Simulation summary

crystal, space group, system, measured, functional, remark, result
ordered Mo0.5W0.5Rh3, "P-6m2, no. 187", -, -, PET-OMAD-S (machine-learned potential), -, shear modulus (Hill average) 129.4 GPa; Young's modulus (Hill average) 337.4 GPa; highest zone-centre vibration of the computed cell 244.2 cm⁻¹; energy of mixing from WRh3 and MoRh3 in the P63/mmc structure 0.683 meV/atom; Poisson's ratio (Hill average) 0.303; longitudinal speed of sound in a polycrystal 5.831 km/s
Bi3Ca7O2, "I4/mmm, no. 139", "biaxial ε∥ = +2.4%, (001) plane", -, HSEsol, -, theoretical band gap 0.00 eV
Bi2Sc3, "R-3m, no. 166", -, -, r²SCAN, -, lowest optical phonon at the zone centre (negative if imaginary) 39.00 cm⁻¹
ordered Hg0.2Cd0.8Te, "I-4, no. 82", -, "Hg0.2Cd0.8Te (alloy, F-43m): band gap 1.05 eV (300 K, optical transmission)", r2SCANh, -, theoretical band gap 1.30 eV
alpha-zinc borate phosphate, -, -, -, r²SCAN, -, isochoric specific heat at 298 K 0.575 J/(g K)
AlNiAu2, "P4/mmm, no. 123", -, -, r²SCAN, -, plasma frequency 5.70 eV; rms Fermi velocity 6.28 ×10⁵ m/s; resistivity times mean free path 11.5 ×10⁻¹⁶ Ω m²; lowest plasma frequency 3.94 eV; highest plasma frequency 6.41 eV; resistivity times mean free path along best axis 9.77 ×10⁻¹⁶ Ω m²
Fe8NbZr3, "R3m, no. 160", -, -, r²SCAN, -, mean Bader charge (Zr) 1.37 e; mean Bader charge (Nb) 0.71 e; mean Bader charge (Fe) -0.60 e
Y2Cr2O7, I41/a, -, -, r2SCAN+U shifted to the HSE06 gap, -, theoretical onset above band gap 0.27 eV; onset of direct absorption at 10 per μm 2.35 eV; direct absorption at 589 nm 0.00 per μm; efficiency of an ideal solar cell 0.5 μm thick by direct absorption 14.6 %
Ni3Sb on 3C-SiC(001), -, -, -, r²SCAN, -, interface energy 1.01 J/m²
Zn3TeSe2, "Cc, no. 9", -, -, r2SCAN and r2SCAN+rVV10, signs depend on the cell's orientation, ions' part of the Pockels coefficient (r33) 0.22 pm/V; ions' part of the Pockels coefficient (r21) 0.12 pm/V; ions' part of the Pockels coefficient (r62) 0.12 pm/V; ions' part of the Pockels coefficient (r11) -0.15 pm/V; ions' part of the Pockels coefficient (r42) -0.10 pm/V; ions' part of the Pockels coefficient (r23) -0.06 pm/V
MnP-type ruthenium monoarsenide, -, -, -, r²SCAN, -, net magnetic moment 0.00 μB/atom
NbRuPdCu, Pmmm, -, -, MACE-MPA-0 (machine-learned potential), -, volume 14.5 Å³/atom
Ba3ThSe7, Imm2, -, -, GGA-PBE, -, volume 32.3 Å³/atom
Sn2PbCs2S4, "C2/m, no. 12", -, -, r2SCAN+rVV10, -, electron density of states mass 0.76 m_e; effective density of conduction states at 300 K 1.7e+19 per cm³; distance to the next conduction band 0.40 eV; hole mass 0.73 m_e; hole density of states mass 4.0 m_e; effective density of valence states at 300 K 2e+20 per cm³
ordered Mg0.5Zn0.5O, "P-3m1, no. 164", "ε = +1% along [0001], all other strain components zero", Mg0.5Zn0.5O (alloy): band gap 4.5 eV (film), HSE, -, theoretical band gap 3.64 eV
Fe4Ir2AlSi, P-4m2, -, -, r²SCAN, -, theoretical band gap with spin-orbit coupling 0.00 eV